Calculated properties

P-3m1 PtSe2(0001) deposited on I4/mmm Na3PaF8(112) by r2SCAN+rVV10 => closest atomic contact across the interface 2.81 angstrom, interface dipole potential step ΔV 0.04 eV
C3H3N7S3 (No. 2), at a pressure of 4.5 GPa by r2SCAN+rVV10 => mh* (harmonic average over directions) 1.747 m₀
ZnCo2Ga (Fm-3m) by HISS => density of states within about 0.2 eV of the Fermi energy 0.252 states/eV per atom, average Fermi velocity 8.161 10⁵ m/s
Tl2LaAcSe4 (P2/m) by r2SCAN+rVV10 => energy separation ΔE to the next valence band 0.40 eV
Bi2O2Te (No. 139), point defect Se_{Te}, 1 in every 5 substituted by HSE06 => computed largest spacing between adjacent energy levels near the Fermi level 0.467 eV, computed E_gap (HOMO-LUMO) 0.467 eV
AgAuSb4 (No. 10) by r2SCAN+rVV10 => bandwidth of hyperbolic dispersion 0.00 eV, average interband ε₂ between 800 and 2500 nm 59
interface of Ag0.5K0.5TaO3 with SrSnO3 on Ag0.5K0.5TaO3(001) by a dielectric-dependent hybrid+SOC => VBO (Ag0.5K0.5TaO3 − SrSnO3) 0.773 eV, computed band gap Eg of Ag0.5K0.5TaO3 3.584 eV, computed band gap Eg of SrSnO3 4.507 eV
Sr2ZnSn3 (Cm) by r2SCAN => occupation n_3d per Zn atom 10, DOS-weighted average of E − EF over occupied Zn 3d states -7.86 eV, occupation n_5s per Sn atom 1.6, DOS-weighted average of E − EF over occupied Sn 5s states -7.76 eV, occupation n_5p per Sn atom 3.5, DOS-weighted average of E − EF over occupied Sn 5p states -2.61 eV
CuMoTeO6 (P-421m) by HSE06 => largest sphere-integrated Cu moment magnitude 0.81 μB
Au2HgIn2Sn(1 0 0) surface (No. 115) by r2SCAN => E_surf 0.59 J/m²
Sr2O(SO4) (No. 12) by r2SCAN shifted to the HSE06 gap => energy at which direct absorption first reaches 1 per micrometre 4.91 eV, computed absorption onset relative to the band gap 0.37 eV, energy at which direct absorption first reaches 10 per micrometre 6.68 eV, 589 nm absorption coefficient due to k-conserving transitions 0.00 per μm, ideal solar cell efficiency for a 0.5 μm thick absorber with direct absorption only 0.0 %
InAl7N8 (No. 8), point defect v_{N}, site multiplicity 4, Wyckoff letter b, coordinates 0.03, 0.27, 0.19 by HSE06 (remark: further charges may be stable) => trap level Et − Ev (0/-) 4.33 eV, trap depth Ec − Et (0/-) 0.22 eV
TlMgGaI2Br4 (No. 5) by PBEsol => frequency of the lowest Γ-point optical mode (negative values denote imaginary frequencies) 27.73 1/cm, mean high-frequency relative permittivity 4.647, direction-averaged n(0) 2.156
YAlCO (R-3m), neutral Al-on-Y antisite (next to 6 O), 32-atom cell, from the pure elements by HSE06 (remark: doubtful: it includes the strain energy of another functional's geometry) => E_form 2.89 eV
G-La2Si2O7 (P21/c), (001) surface, ending in 2 O over La and SiO, from the bulk band edges by HSE06 => VBM depth below vacuum 7.87 eV
wurtzite ZnO (No. 186), Li_{Zn}–Na_{Zn} complex by HSE06 (remark: a level of Li_Zn–Na_Zn(0) may be missing; at or just beyond a band edge in HSE06) => trap level Et − Ev (0/-) -0.01 eV, trap depth Ec − Et (0/-) 2.54 eV
hexagonal RbZnF3, conduction-band electrons by HSE06+SOC => thermoelectric power at 600 K and a carrier density of 1e+18 cm⁻³ -482 uV/K, thermoelectric power at 600 K and a carrier density of 1e+19 cm⁻³ -287 uV/K, thermoelectric power at 600 K and a carrier density of 1e+20 cm⁻³ -120 uV/K
K2Sc2HfS6 (C2/m) by r2SCAN => computed band gap 2.01 eV
bcc Mo by revTPSS => mean atomic volume 15.5 A^3/atom; vs observed: volume = 15.57 Å³/atom (diffraction)
Ag2HgTeBr2 (No. 36) by r2SCAN+rVV10 => mean atomic volume 27.9 A^3/atom
Zr2WO4(PO4)2 (Pbcn) by r2SCAN => ⟨V_Bader⟩(Zr) 10.2 Å³, ⟨V_Bader⟩(W) 12.2 Å³, ⟨V_Bader⟩(P) 2.8 Å³, ⟨V_Bader⟩(O) 17.9 Å³
NaEuMo2O8 (No. 82) by HSE06 => computed minimum vertical gap between the valence and conduction bands 3.05 eV
BaRhSbO6 (No. 149) by r2SCAN => frequency of the lowest Γ-point optical mode (negative values denote imaginary frequencies) 88.70 1/cm
AlGaTe3 (No. 44), (1,1) superlattice by WC => mean atomic volume 34.6 A^3/atom
Dy4B4O11F2 (No. 15) by r2SCAN => shear modulus G 72.8 GPa, elastic modulus (E) 190 GPa, Poisson ratio (ν) 0.30, volumetric mass density 7.25 g/cm^3, bulk modulus of elasticity 160 GPa, universal anisotropy index A^U 0.27
Cd(BF4)2 (No. 15) by r2SCAN => Vzz at the Cd nucleus 1.76 ×10²¹ V/m², EFG asymmetry parameter η at the Cd site 0.73, Vzz at the B nucleus -0.145 ×10²¹ V/m², EFG asymmetry parameter η at the B site 0.70, magnitude of e²qQ/h at the B site 0.142 MHz, maximum boron nuclear quadrupole resonance (NQR) frequency 0.077 MHz
Na2SrCeO4 (No. 10) by r2SCAN => hole effective mass along a direction 5° from [10−1] 1.6 m₀, hole effective mass along a direction 2° from [101] 8.0 m₀, hole effective mass along [010] 11 m₀
In3Al2P4Sb (R3m) by r2SCAN+rVV10 => computed direct band gap 0.816 eV
Ba2LaBiO6 (C2/m), -4.5% uniaxial strain along [010] by PBEsol => frequency of the lowest Γ-point optical mode (negative values denote imaginary frequencies) 31.17 1/cm
RhAg2Zn3 (No. 65) by r2SCAN => mean atomic volume 14.8 A^3/atom
BaTe2O6 (No. 63) by r2SCAN+SOC => energy separation of the spin-split valence bands 0.00 meV, spin-splitting coefficient αVB 0.00 eV Å, spin-orbit-induced spin splitting in the conduction band 0.00 meV, spin-splitting coefficient αCB 0.00 eV Å
LaMg7Ag5 (No. 44) by r2SCAN => bandwidth of hyperbolic dispersion 0.00 eV, average interband ε₂ between 800 and 2500 nm 52